First-principles data

When Ta₂SrN₄ (Cmcm, #63) is calculated with r2SCAN meta-GGA, the energy above hull is 3 meV/atom, the cohesive energy is 6.57 eV/atom, the density is 9.57 g/cm³ and the formation energy with spin-orbit coupling is -1.301 eV/atom.
When Ag₃YLa (Cmcm, #63) is calculated with r2SCAN meta-GGA, the states at the Fermi level per eV per atom of its element (La 5d) is 1.46, the states at the Fermi level per eV per atom of its element (La 4f) is 0.16, the states at the Fermi level per eV per atom of its element (Y 4d) is 1.51 and the states at the Fermi level per eV per atom of its element (Ag 4d) is 0.048.
We ran r2SCAN meta-GGA on Fe₃P (I4̄, #82) and found that its bulk modulus is 179 GPa. When it is measured, the bulk modulus is 159 GPa (tetragonal schreibersite, powder, 300 K, synchrotron X-ray diffraction in diamond anvil cell).
We ran r2SCAN+DMFT at 600 K with a fixed double counting, paramagnetic on Ga₅Mn₂ (P4/mbm, #127) and found that its paramagnet's gap by DMFT is 0.0 eV, its largest instantaneous local moment along one axis by DMFT is 2.78 μB and its paramagnet's largest lasting local moment along one axis by DMFT is 2.19 μB.